When Pb (Fm-3m) is measured, the linear thermal expansion coefficient is 29 10⁻⁶/K (fcc, 273 to 373 K), the Grüneisen parameter is 2.73 (fcc), the heat capacity is 26.9 J/(mol K) (fcc, 293 K) and the standard entropy is 15.51 cal/(mol K) (fcc, 298 K). fcc Pb was studied in GGA-PBE, where its mean linear thermal expansion coefficient at 300 K equals 26.46 10⁻⁶/K, its mean Grüneisen parameter at 300 K equals 2.442, its heat capacity at constant pressure at 300 K equals 26.66 J/(mol K) and its entropy at 298.15 K equals 64.33 J/(mol K).
When LiI (Fm-3m) is measured, the linear thermal expansion coefficient is 56 10⁻⁶/K (rocksalt), the Grüneisen parameter is 2.26 (rock salt, single crystal, 295 K, thermodynamic), the heat capacity is 51 J/(mol K) (298 K) and the standard entropy is 86.78 J/(mol K) (298.15 K). Within GGA-PBEsol, LiI (space group Fm-3m) is found to have a mean linear thermal expansion coefficient at 300 K of 45.78 10⁻⁶/K, a mean Grüneisen parameter at 300 K of 2.022, a heat capacity at constant pressure at 300 K of 51.78 J/(mol K) and an entropy at 298.15 K of 82.74 J/(mol K).
Experimentally, AgCl (Fm-3m) has a linear thermal expansion coefficient of 30 10⁻⁶/K (cubic), a Grüneisen parameter of 2.081 (rock salt, 293 K), a heat capacity of 50.79 J/(mol K) (298 K) and a standard entropy of 23 cal/(mol K) (298 K, heat capacity integration). rock-salt AgCl was studied in GGA-PBEsol, where its mean linear thermal expansion coefficient at 300 K equals 27.17 10⁻⁶/K, its mean Grüneisen parameter at 300 K equals 2.320, its heat capacity at constant pressure at 300 K equals 51.46 J/(mol K) and its entropy at 298.15 K equals 95.14 J/(mol K).
Experimentally, HfN (Fm-3m) has a linear thermal expansion coefficient of 6.9 10⁻⁶/K (293 to 1373 K, porosity 3.1%), a heat capacity of 40.4 J/(mol K) and a standard entropy of 45.2 J/(mol K) (cubic, 298 K). Within PET-OMAD-S (machine-learned potential), rock-salt HfN (space group #225) is found to have a mean linear thermal expansion coefficient at 300 K of 5.426 10⁻⁶/K, a mean Grüneisen parameter at 300 K of 1.503, a heat capacity at constant pressure at 300 K of 39.40 J/(mol K) and an entropy at 298.15 K of 44.52 J/(mol K).
Within GGA-PBEsol, NaYS2 (space group R-3m) is found to have a mean linear thermal expansion coefficient at 300 K of 17.33 10⁻⁶/K, a mean Grüneisen parameter at 300 K of 1.414, a heat capacity at constant pressure at 300 K of 94.88 J/(mol K) and an entropy at 298.15 K of 121.72 J/(mol K).
L10 PdAu was studied in PET-OMAD-S (machine-learned potential), where its mean linear thermal expansion coefficient at 300 K equals 12.48 10⁻⁶/K, its mean Grüneisen parameter at 300 K equals 2.580, its heat capacity at constant pressure at 300 K equals 49.70 J/(mol K) and its entropy at 298.15 K equals 79.88 J/(mol K).
TaNb3C4 (space group #221) was studied in PET-OMAD-S (machine-learned potential), where its mean linear thermal expansion coefficient at 300 K equals 7.642 10⁻⁶/K, its mean Grüneisen parameter at 300 K equals 2.256, its heat capacity at constant pressure at 300 K equals 152.16 J/(mol K) and its entropy at 298.15 K equals 167.52 J/(mol K).
Within PET-OMAD-S (machine-learned potential), rock-salt ScP is found to have a mean linear thermal expansion coefficient at 300 K of 11.38 10⁻⁶/K, a mean Grüneisen parameter at 300 K of 1.669, a heat capacity at constant pressure at 300 K of 44.84 J/(mol K) and an entropy at 298.15 K of 46.88 J/(mol K).
Experiment gives LiCl (Fm-3m) a linear thermal expansion coefficient of 44 10⁻⁶/K, a Grüneisen parameter of 1.821 (rock salt, 295 K), a heat capacity of 48.1 J/(mol K) (300 K) and a standard entropy of 59.3 J/(mol K) (cubic, 298 K). rock-salt LiCl (space group Fm-3m) was studied in PET-OMAD-S (machine-learned potential), where its mean linear thermal expansion coefficient at 300 K equals 46.16 10⁻⁶/K, its mean Grüneisen parameter at 300 K equals 2.054, its heat capacity at constant pressure at 300 K equals 49.86 J/(mol K) and its entropy at 298.15 K equals 58.04 J/(mol K).
In experiments on CaSe (Fm-3m), the heat capacity is 11.5 cal/(mol K) (298.15 K) and the standard entropy is 69.1 J/(mol K) (298 K). Within GGA-PBEsol, NaCl-type CaSe is found to have a mean linear thermal expansion coefficient at 300 K of 14.70 10⁻⁶/K, a mean Grüneisen parameter at 300 K of 1.474, a heat capacity at constant pressure at 300 K of 48.48 J/(mol K) and an entropy at 298.15 K of 69.60 J/(mol K).
CuRh3 (space group Pm-3m) was studied in GGA-PBEsol, where its mean linear thermal expansion coefficient at 300 K equals 9.364 10⁻⁶/K, its mean Grüneisen parameter at 300 K equals 2.297, its heat capacity at constant pressure at 300 K equals 100.52 J/(mol K) and its entropy at 298.15 K equals 132.72 J/(mol K).
Within GGA-PBEsol, BaSr2Al3Si3H3 (space group R3) is found to have a mean linear thermal expansion coefficient at 300 K of 12.45 10⁻⁶/K, a mean Grüneisen parameter at 300 K of 1.147, a heat capacity at constant pressure at 300 K of 222.4 J/(mol K) and an entropy at 298.15 K of 272.3 J/(mol K).
Experimentally, NaF (Fm-3m) has a linear thermal expansion coefficient of 32.2 10⁻⁶/K (powder, 303 K, X-ray diffraction), a Grüneisen parameter of 1.51 (298 K), a heat capacity of 46.8 J/(mol K) (298 K) and a standard entropy of 51.2 J/(mol K) (cubic, 298 K). Within GGA-PBEsol, villiaumite (NaF) is found to have a mean linear thermal expansion coefficient at 300 K of 31.67 10⁻⁶/K, a mean Grüneisen parameter at 300 K of 1.567, a heat capacity at constant pressure at 300 K of 47.20 J/(mol K) and an entropy at 298.15 K of 51.24 J/(mol K).
Experimentally, SrF2 (Fm-3m) has a linear thermal expansion coefficient of 18 10⁻⁶/K (fluorite, 300 K), a Grüneisen parameter of 1.62 (CaF2 structure, thermodynamic), a heat capacity of 69.9 J/(mol K) (polycrystal, cast) and a standard entropy of 82.1 J/(mol K) (298 K). cubic SrF2 (space group #225) was studied in GGA-PBEsol, where its mean linear thermal expansion coefficient at 300 K equals 17.67 10⁻⁶/K, its mean Grüneisen parameter at 300 K equals 1.664, its heat capacity at constant pressure at 300 K equals 69.75 J/(mol K) and its entropy at 298.15 K equals 81.90 J/(mol K).
Within PET-OMAD-S (machine-learned potential), Na2BrCl (space group #123) is found to have a mean linear thermal expansion coefficient at 300 K of 43.05 10⁻⁶/K, a mean Grüneisen parameter at 300 K of 1.779, a heat capacity at constant pressure at 300 K of 103.28 J/(mol K) and an entropy at 298.15 K of 161.48 J/(mol K).
L12 Pd3Au (space group #221) was studied in GGA-PBEsol, where its mean linear thermal expansion coefficient at 300 K equals 10.68 10⁻⁶/K, its mean Grüneisen parameter at 300 K equals 2.318, its heat capacity at constant pressure at 300 K equals 101.56 J/(mol K) and its entropy at 298.15 K equals 151.28 J/(mol K).
Nb3V (space group #225) was studied in GGA-PBEsol, where its mean linear thermal expansion coefficient at 300 K equals 7.728 10⁻⁶/K, its mean Grüneisen parameter at 300 K equals 1.683, its heat capacity at constant pressure at 300 K equals 100.12 J/(mol K) and its entropy at 298.15 K equals 137.64 J/(mol K).
In the lab, CsI (Pm-3m) shows a linear thermal expansion coefficient of 49 10⁻⁶/K (295 K), a Grüneisen parameter of 2 (CsCl structure, 298 K, thermal expansion data), a heat capacity of 52.8 J/(mol K) (298.15 K, evaluated compilation) and a standard entropy of 127 J/(mol K) (298 K). CsCl-type CsI was studied in GGA-PBEsol, where its mean linear thermal expansion coefficient at 300 K equals 50.44 10⁻⁶/K, its mean Grüneisen parameter at 300 K equals 2.154, its heat capacity at constant pressure at 300 K equals 54.48 J/(mol K) and its entropy at 298.15 K equals 122.94 J/(mol K).
Within GGA-PBEsol, BaSr3 (space group #225) is found to have a mean linear thermal expansion coefficient at 300 K of 23.75 10⁻⁶/K, a mean Grüneisen parameter at 300 K of 1.043, a heat capacity at constant pressure at 300 K of 105.00 J/(mol K) and an entropy at 298.15 K of 227.24 J/(mol K).
Cs2GeH6 (space group Fm-3m) was studied in GGA-PBEsol (remark: doubtful), where its mean linear thermal expansion coefficient at 300 K equals 36.24 10⁻⁶/K, its mean Grüneisen parameter at 300 K equals 1.557, its heat capacity at constant pressure at 300 K equals 119.88 J/(mol K) and its entropy at 298.15 K equals 170.46 J/(mol K).
When ZrC (Fm-3m) is measured, the linear thermal expansion coefficient is 6.66 10⁻⁶/K (ceramic, 298 to 1073 K, hot-pressed or sintered), the heat capacity is 9 cal/(mol K) (single crystal, 298.15 K) and the standard entropy is 7.9 cal/(mol K) (298.15 K). Within GGA-PBEsol, rock-salt ZrC (space group Fm-3m) is found to have a mean linear thermal expansion coefficient at 300 K of 5.405 10⁻⁶/K, a mean Grüneisen parameter at 300 K of 1.562, a heat capacity at constant pressure at 300 K of 37.92 J/(mol K) and an entropy at 298.15 K of 33.02 J/(mol K).
In experiments on RbBr (Fm-3m), the linear thermal expansion coefficient is 37.5 10⁻⁶/K (295 K), the Grüneisen parameter is 1.42 (NaCl structure, from thermal data), the heat capacity is 52.84 J/(mol K) (298 K) and the standard entropy is 108.3 J/(mol K) (298.2 K, heat capacity integration). Within GGA-PBEsol, B1 RbBr is found to have a mean linear thermal expansion coefficient at 300 K of 39.38 10⁻⁶/K, a mean Grüneisen parameter at 300 K of 1.607, a heat capacity at constant pressure at 300 K of 52.22 J/(mol K) and an entropy at 298.15 K of 108.18 J/(mol K).
HfNbB4 (space group #47) was studied in GGA-PBEsol, where its mean linear thermal expansion coefficient at 300 K equals 5.369 10⁻⁶/K, its mean Grüneisen parameter at 300 K equals 1.593, its heat capacity at constant pressure at 300 K equals 97.74 J/(mol K) and its entropy at 298.15 K equals 80.94 J/(mol K).
Within PET-OMAD-S (machine-learned potential), Ag3Pb (space group #221) is found to have a mean linear thermal expansion coefficient at 300 K of 23.49 10⁻⁶/K, a mean Grüneisen parameter at 300 K of 2.570, a heat capacity at constant pressure at 300 K of 103.76 J/(mol K) and an entropy at 298.15 K of 201.76 J/(mol K).
Experiment gives Nb (Im-3m) a linear thermal expansion coefficient of 7.4 10⁻⁶/K (293 to 473 K), a Grüneisen parameter of 1.68, a heat capacity of 24.5 J/(mol K) (298 K) and a standard entropy of 36.5 J/(mol K) (bcc, 298 K, uncertain). body-centered cubic Nb was studied in GGA-PBEsol, where its mean linear thermal expansion coefficient at 300 K equals 6.887 10⁻⁶/K, its mean Grüneisen parameter at 300 K equals 1.612, its heat capacity at constant pressure at 300 K equals 25.07 J/(mol K) and its entropy at 298.15 K equals 36.41 J/(mol K).
Experiment gives BaF2 (Fm-3m) a Grüneisen parameter of 1.57 (CaF2 structure, thermodynamic), a heat capacity of 71.1 J/(mol K) (300.7 K) and a standard entropy of 96.4 J/(mol K) (298 K). cubic BaF2 was studied in PET-OMAD-S (machine-learned potential), where its mean linear thermal expansion coefficient at 300 K equals 20.59 10⁻⁶/K, its mean Grüneisen parameter at 300 K equals 1.899, its heat capacity at constant pressure at 300 K equals 72.54 J/(mol K) and its entropy at 298.15 K equals 98.88 J/(mol K).
Experiment gives AlP (F-43m) a standard entropy of 11.3 cal/(mol K) (298 K). Experiment gives AlP (zinc blende, F-43m) a linear thermal expansion coefficient of 4.5 10⁻⁶/K. Experiment gives AlP (zincblende, F-43m) a heat capacity of 42 J/(mol K) (298.15 K). AlP (space group #119) was studied in PET-OMAD-S (machine-learned potential), where its mean linear thermal expansion coefficient at 300 K equals 2.778 10⁻⁶/K, its mean Grüneisen parameter at 300 K equals 0.412, its heat capacity at constant pressure at 300 K equals 41.46 J/(mol K) and its entropy at 298.15 K equals 43.12 J/(mol K).
Within PET-OMAD-S (machine-learned potential), Mg3TiB8 (space group #191) is found to have a mean linear thermal expansion coefficient at 300 K of 4.178 10⁻⁶/K, a mean Grüneisen parameter at 300 K of 0.744, a heat capacity at constant pressure at 300 K of 191.3 J/(mol K) and an entropy at 298.15 K of 133.2 J/(mol K).
Experimentally, TaC (Fm-3m) has a linear thermal expansion coefficient of 6.3 10⁻⁶/K (fcc), a heat capacity of 36.85 J/(mol K) (B1, 300 K, stoichiometric TaC1.00) and a standard entropy of 10.1 cal/(mol K) (S(298.15 K) - S(0 K)). rock-salt TaC (space group #225) was studied in GGA-PBEsol, where its mean linear thermal expansion coefficient at 300 K equals 5.156 10⁻⁶/K, its mean Grüneisen parameter at 300 K equals 1.913, its heat capacity at constant pressure at 300 K equals 37.28 J/(mol K) and its entropy at 298.15 K equals 40.74 J/(mol K).
Within PET-OMAD-S (machine-learned potential), Ca2ZnN2 (space group #139) is found to have a mean linear thermal expansion coefficient at 300 K of 10.15 10⁻⁶/K, a mean Grüneisen parameter at 300 K of 1.116, a heat capacity at constant pressure at 300 K of 106.05 J/(mol K) and an entropy at 298.15 K of 120.40 J/(mol K).
Within GGA-PBEsol, rock-salt ScS (space group #225) (at 2.5 GPa) is found to have a mean linear thermal expansion coefficient at 300 K of 10.86 10⁻⁶/K, a mean Grüneisen parameter at 300 K of 1.766, a heat capacity at constant pressure at 300 K of 45.76 J/(mol K) and an entropy at 298.15 K of 51.16 J/(mol K).
Mg4Rh3Au (space group #229) was studied in PET-OMAD-S (machine-learned potential), where its mean linear thermal expansion coefficient at 300 K equals 13.64 10⁻⁶/K, its mean Grüneisen parameter at 300 K equals 1.881, its heat capacity at constant pressure at 300 K equals 187.04 J/(mol K) and its entropy at 298.15 K equals 243.44 J/(mol K).